CsLu3O4Br2 (space group P4/mmm) by r2SCAN+rVV10 → volume 20 Å³ per atom
KCr2SbO6 (space group P63/m, no. 176) by DFT (r2SCAN) → volume 15 Å³ per atom
Ta (space group Im-3m) by DFT (PBEsol) → volume 18 Å³ per atom; vs measured: volume = 18.01 Å³/atom (diffraction)
Pb (space group Fm-3m), at 2 GPa by AM05 → volume 30 Å³ per atom; vs measured: Pb (Fm-3m) at ambient pressure: volume = 30.32 Å³/atom (diffraction)
GaZr2GeTe2 (space group P-4m2, no. 115) by r2SCAN+rVV10 → volume 22 Å³ per atom
TaGaN2 (space group P3m1, no. 156) by DFT (PBEsol) → volume 12 Å³ per atom
CsBr2F (space group P4/mmm), +3% biaxial strain in the (001) plane by DFT (PBEsol) → volume 34 Å³ per atom
Na5Cl3Br2 (space group C2/m, no. 12) by DFT (PBEsol) → volume 24 Å³ per atom